Sn3Ga16Zn5As24 (001) (P2) (slab: large) was studied in DFT (r2SCAN), where its Ead of H using r²SCAN equals -0.74 eV, its Ead of O using r²SCAN equals 1.00 eV and its r²SCAN adsorption energy difference ΔE_H* − ΔE_O* equals -1.74 eV. Within DFT (r2SCAN), a-SiO2/largely crystalline HfO2 with a layer of (Ca,Li)Ox, Ca:Li = 75:25 (remark: a learned potential made the glass) is found to have a threshold voltage shift of -0.834 V, an added thickness of 1.704 angstrom and a formation energy E_f per cation (crystalline oxide reference) of -0.710 eV. Within DFT (r2SCAN), ZrPbO4 (I4_1md) (at 300 K) is found to have a lattice contribution to the thermal conductivity along a within one grain of size 100 nm of 6.4 W/m-K, an intragranular κ_lat along the b axis (grain size 100 nm) of 6.4 W/m-K and an intragrain lattice thermal conductivity along c for a grain size of 100 nm of 6.9 W/m-K. O at the Sb position (O_Sb) in AlIn2Sb3 (I-4m2) (site 4f at 0 0.5 0.58, in the growth that favours it most) was studied in r2SCAN+rVV10 with HSE06 band edges, where its formation energy (EF = Eg/2) equals 3.11 eV. Within B3LYP, GdN (Fm-3m) is found to have a calculated Eg^dir of 1.08 eV. Experimentally, GdN (Fm-3m) has a smallest direct gap of 1.18 eV (film, 95 nm, optical absorption). N2H8ReI6 (P4/mnc) was studied in hybrid DFT (HSE06), where its calculated Eg^dir equals 2.20 eV. wurtzite MgSe (P6_3mc) (+1.2% biaxial strain in the (11-20) plane) was studied in PET-OMat-S (machine-learned potential), where its average κL at 300 K equals 18.90 W/m-K, its phonon thermal conductivity κph in the plane normal to c at 300 K equals 17.90 W/m-K, its κL along the c axis at 300 K equals 20.91 W/m-K and its orientation-averaged phonon thermal conductivity at 300 K for isotopically pure material equals 20.39 W/m-K. PdRuLaSi2 (I-4m2) was studied in DFT (r2SCAN), where its energy width ΔE of the hyperbolic window equals 0.00 eV and its average interband contribution to Im(ε) in the 800–2500 nm range equals 29. melt-quenched amorphous SiAsSe (atomic ratio Si:As:Se = 37:33:30) was studied in DFT (r2SCAN) (remark: a learned potential made the glass), where its dielectric constant κ (static) equals 10.212. Within mBEEF, NbW3Se6Te2 (P-6m2) (remark: doubtful: the average over energy may be far from the value at the Fermi level itself, and can even change the other way) is found to have an electronic density of states near the Fermi level (within about 0.4 eV) of 0.245 states/eV per atom. Interstitial Rh in RhSbS3 (Pnma) (in the growth that favours it most) was studied in r2SCAN with HSE06 band edges (remark: further charges may be stable), where its formation energy (EF = Eg/2) equals 1.93 eV. Within DFT (r2SCAN), AlPt4Sc2Si (Amm2) is found to have a free-carrier plasma frequency of 3.59 eV, an rms Fermi velocity ⟨v_F²⟩^(1/2) of 5.28 ×10⁵ m/s, a ρλ of 22.0 ×10⁻¹⁶ Ω m², a minimum unscreened plasma frequency of 2.16 eV, an ωp,max of 5.01 eV and a ρλ product along the best axis of 11.9 ×10⁻¹⁶ Ω m². 1L-PdSe2 contacted by Nb (110) was studied in r2SCAN+rVV10 (remark: the sheet didn't stay whole), where its unrelaxed W_sep equals 4.969 J/m², its interfacial spacing equals 2.029 angstrom, its work function Φ of the contact equals 4.694 eV and its vacuum level with the sheet relative to that without it equals 0.608 eV. Within PBE0, a C–Ca defect pair (C_O–Ca_Zr) in baddeleyite (ZrO2) (remark: the host may rearrange around C_O–Ca_Zr(+2)) is found to have a trap level Et − Ev (+4/+2) of 3.19 eV. Within r2SCAN+rVV10, the I-42d MgGeP2 (101)/I-42d CuAlSe2 (101) interface, fit 2 (remark: this method missed its lab check) is found to have a valence band discontinuity ΔEv (positive if higher in the film) of -0.44 eV. Fr6Te2SeS (P3) was studied in DFT (r2SCAN), where its volume per atom equals 50.5 Å³/atom. O 1s in α-B6O (reference: IrO2, in space group 136) was studied in DFT (r2SCAN), where its core-electron binding energy (CEBE) measured from the VB top equals 532.66 eV, its shift in binding energy equals 2.66 eV, its initial-state contribution to the core-level shift equals 0.41 eV and its screening contribution to the core-level shift equals 2.24 eV. FeLaSi2 (R-3m) was studied in DFT (r2SCAN), where its ρλ along the worst axis equals 36.4 ×10⁻¹⁶ Ω m². Within DFT (r2SCAN), MnAg2AsS4 (I-4) is found to have an electron occupation of the 4p subshell per arsenic atom of 2.6, an electron occupation of the 3p subshell per sulfur atom of 4.8 and a centroid of the occupied S 3p PDOS (EF = 0) of -3.65 eV. Within DFT (r2SCAN), CuIr2B (Cmcm) is found to have a formation energy of -0.14 eV atom⁻¹. Zn3Pd2Ca (Cmcm) was studied in DFT (r2SCAN), where its volume per atom equals 18.0 Å³/atom. BiSnAg2Au2 (Cmcm) was studied in MS0, where its electronic density of states near the Fermi level (within about 0.4 eV) equals 0.348 states/eV per atom. TiY4Sb5 (Pmmn) was studied in r2SCAN+rVV10, where its calculated density equals 6.01 g/cc, its energy relative to the most stable decomposition products equals 24 meV atom⁻¹, its cohesive energy equals 4.84 eV atom⁻¹ and its Fermi-level density of states equals 0.21 per eV per atom. Within HSEsol, Cd3HgTe4 (I-42m) is found to have a total magnetic moment per atom of 0.00 μB per atom. Rb2AgYCl6 (P21/c) was studied in r2SCAN+rVV10, where its electron band mass equals 0.84 m_e. Within r2SCAN+rVV10 with HSE06 band edges, the Pnma SrY2O4 (100)/P6_3/mmc WSe2 (0001) interface is found to have a valence band discontinuity ΔEv (positive if higher in the film) of -0.18 eV and a conduction band discontinuity ΔEc (positive if higher in the film) of 3.71 eV. Within r2SCAN with HSE06 band edges, N on O's site in SrBiO3 (P21/c) (site 4e at 0.23 0.69 0.45, in equilibrium with the phases into which the crystal would decompose) (remark: further charges may be stable) is found to have a formation energy (EF = Eg/2) of 4.77 eV. α-GaF3 was studied in DFT (r2SCAN), where its static εr equals 6.1. Within DFT (r2SCAN), Au3Ag4Pd2 (C2/m) is found to have an interband part of Im ε(ω) at a photon energy of 0.5 eV of 75, an interband part of Im ε(ω) at a photon energy of 0.75 eV of 24, an interband part of Im ε(ω) at a photon energy of 1 eV of 16, an interband part of Im ε(ω) at a photon energy of 1.25 eV of 9.5, an interband part of Im ε(ω) at a photon energy of 1.5 eV of 11 and an interband part of Im ε(ω) at a photon energy of 2 eV of 11. Al4Ga3Sr (P4/mmm) was studied in DFT (r2SCAN), where its K0 equals 65 GPa. Within DFT (r2SCAN), LaRuSn2 (P21/m) is found to have a calculated band gap including spin-orbit coupling of 0.00 eV. Ga2CoNb (P4/mmm) (-2% uniaxial strain along [100]) was studied in DFT (PBEsol), where its lowest optical-branch frequency at the BZ center (negative for an imaginary mode) equals 122.3 cm-1.